DFT (r2SCAN) gives YPt2Zn4 [I4/mmm] a signed spin polarisation of the current (majority +, minority −) of 0.00 %, a minimum plasma frequency over all directions of 4.19 eV, a largest plasma energy ħω_p along any direction of 5.12 eV, a resistivity–mean free path product of 15.9 10⁻¹⁶ Ω m², a product of bulk resistivity and mean free path along the most favourable axis of 14.5 10⁻¹⁶ Ω m² and a ρ0λ along the worst transport axis of 19.6 10⁻¹⁶ Ω m². DFT (r2SCAN) predicts that triclinic CaCm(PO₄)₂ [No. 2] has a V/N of 11.8 Å^3/atom. DFT (r2SCAN) gives Na4GeS4 [P-421c] a hole eff. mass (ab plane) of 1.4 m₀ and a mh* (∥ c) of 2.2 m₀. DFT (r2SCAN) gives orthorhombic BaNiSi₃ [No. 63] a V/N of 18.6 Å^3/atom. vdW-DF-C09 gives monoclinic ZrPt₂S₆ [No. 12] a computed Eg (direct) of 1.002 eV. DFT (r2SCAN) predicts that triclinic YBiHf₂O₈ [No. 1] has a r2SCAN high-frequency relative permittivity of 5.04. hybrid DFT (HSE06) gives Fe on Si's site in SiSeS [P21/c] a (+/0) CTL above the VBM of 0.00 eV, a (+/0) CTL below the CBM of 3.69 eV, a (0/-) CTL above the VBM of 0.90 eV, a (0/-) CTL below the CBM of 2.80 eV, a (-/2-) CTL above the VBM of 2.84 eV and a (-/2-) CTL below the CBM of 0.85 eV. HSE06 + SOC gives holes in wurtzite AlAs [P63mc] a peak thermoelectric power factor per relaxation time at 300 K for a thermopower magnitude of 100 μV/K or more of 5.1 ×10¹⁰ W/(m K² s) and a peak thermoelectric power factor per relaxation time at 600 K for a thermopower magnitude of 100 μV/K or more of 16 ×10¹⁰ W/(m K² s). r2SCAN shifted to the HSE06 gap predicts that orthorhombic LiGe₂N₃ [No. 36] has a direct optical absorption onset E_onset at 1 μm⁻¹ of 4.42 eV, a computed absorption onset energy minus bandgap of 0.04 eV, a direct optical absorption onset E_onset at 10 μm⁻¹ of 5.21 eV, an optical absorption coefficient for vertical transitions at a wavelength of 589 nm of 0.00 per μm and an ideal solar cell efficiency for a 0.5 μm thick absorber with direct absorption only of 0.0 %. hybrid DFT (HSE06) gives the (102) face of tetragonal Cu₂BeSnSe₄ [No. 82] (top layer 2 Se, then Cu₂BeSnSe, from the bulk band edges) a surface electron affinity χ of 4.57 eV. DFT-PBEsol predicts that chalcostibite CuSbS2 [Pnma] has a lowest optical phonon frequency at Γ (imaginary shown as negative) of 30.78 cm^-1, a lattice thermal conductivity (κxx + κyy + κzz)/3 at 300 K of 3.194 W/(m K) and an average κL at 300 K (isotopically pure) of 3.206 W/(m K). As measured, CuSbS2 (Pnma) has a thermal conductivity of 1.5 W/(m K) (300 K). DFT (r2SCAN) predicts that cuprite (dicopper oxide) (+3% strain along [110], no Poisson relaxation) has a mean nearest-neighbor separation of 1.857 Å, a minimum first-shell coordination distance d_min of Cu of 1.855 Å and a largest Cu–ligand distance in the first coordination shell of 1.860 Å.